## La2Mg4NiPt [Amm2]
r²SCAN results
G: 24.4 GPa
Young's modulus of elasticity: 64.3 GPa
Poisson's ratio ν: 0.32
ρ: 5.69 g/cm³
K: 58.5 GPa
Ranganathan–Ostoja-Starzewski anisotropy index: 2.1

## CaTl3 [Pm-3m]
r²SCAN results
G: 15.3 GPa
Young's modulus of elasticity: 40.3 GPa
Poisson's ratio ν: 0.32
ρ: 9.66 g/cm³
K: 37.0 GPa
Ranganathan–Ostoja-Starzewski anisotropy index: 0.09

## Ti2IrN [R-3m]
r²SCAN results
G: 110 GPa
Young's modulus of elasticity: 289 GPa
Poisson's ratio ν: 0.31
ρ: 10.2 g/cm³
K: 253 GPa
Ranganathan–Ostoja-Starzewski anisotropy index: 2.1

## β-MgSO₄
r²SCAN results
G: 49.5 GPa
Young's modulus of elasticity: 122 GPa
Poisson's ratio ν: 0.23
ρ: 2.93 g/cm³
K: 73.3 GPa
Ranganathan–Ostoja-Starzewski anisotropy index: 0.27
observed: MgSO4 (Cmcm): bulk modulus 64.11 GPa (neutron powder diffraction to 6.4 GPa at room temperature); MgSO4 (phase not stated): density 2.96 g/cm³

## Ti5Si3 [I4/mcm]
PBEsol results
G: 80 GPa
Young's modulus of elasticity: 204 GPa
observed: Ti5Si3 (P63/mcm): shear modulus 96 GPa (single crystal, Hill average of elastic constants measured by resonance), Young's modulus 234 GPa (single crystal, Hill average of elastic constants measured by resonance)

## Hf₃CoRhCuAl₃ [#174]
r²SCAN results
G: 84.9 GPa
Young's modulus of elasticity: 215 GPa
Poisson's ratio ν: 0.27
ρ: 9.67 g/cm³
K: 154 GPa
Ranganathan–Ostoja-Starzewski anisotropy index: 0.65

## Be₄Si₃P₂Se₃ [#115]
r²SCAN results
G: 63 GPa
Young's modulus of elasticity: 153 GPa

## ZrAl₂Si [#119]
r²SCAN results
G: 90.8 GPa
Young's modulus of elasticity: 216 GPa
Poisson's ratio ν: 0.19
ρ: 4.38 g/cm³
K: 117 GPa
Ranganathan–Ostoja-Starzewski anisotropy index: 0.24

## HfPt₆Al [#123]
r²SCAN results
G: 96.8 GPa
Young's modulus of elasticity: 257 GPa
Poisson's ratio ν: 0.33
ρ: 18.5 g/cm³
K: 247 GPa
Ranganathan–Ostoja-Starzewski anisotropy index: 0.38

## Hf₂ZnC [#194]
r²SCAN results
G: 79 GPa
Young's modulus of elasticity: 198 GPa

## CaIrIn2 [Pnma]
r²SCAN results
G: 37.1 GPa
Young's modulus of elasticity: 96.5 GPa
Poisson's ratio ν: 0.30
ρ: 8.55 g/cm³
K: 79.0 GPa
Ranganathan–Ostoja-Starzewski anisotropy index: 0.40

## half-Heusler HfPdSn
r²SCAN results
G: 64.6 GPa
Young's modulus of elasticity: 167 GPa
Poisson's ratio ν: 0.29
ρ: 10.6 g/cm³
K: 135 GPa
Ranganathan–Ostoja-Starzewski anisotropy index: 0.17

## FeRu₅ [#38]
r²SCAN results
G: 166 GPa
Young's modulus of elasticity: 420 GPa
Poisson's ratio ν: 0.26
ρ: 11.7 g/cm³
K: 293 GPa
Ranganathan–Ostoja-Starzewski anisotropy index: 0.08

## Mg₂PdAu₄Zn [#123]
r²SCAN results
G: 27.2 GPa
Young's modulus of elasticity: 76.0 GPa
Poisson's ratio ν: 0.40
ρ: 12.7 g/cm³
K: 121 GPa
Ranganathan–Ostoja-Starzewski anisotropy index: 6.6

## Bi₃NbO₇ [#2]
r²SCAN results
G: 49.0 GPa
Young's modulus of elasticity: 123 GPa
Poisson's ratio ν: 0.26
ρ: 8.43 g/cm³
K: 78.5 GPa
Ranganathan–Ostoja-Starzewski anisotropy index: 1.1

## HgBe₄I₁₀ [#12]
r²SCAN results
G: 4 GPa
Young's modulus of elasticity: 9 GPa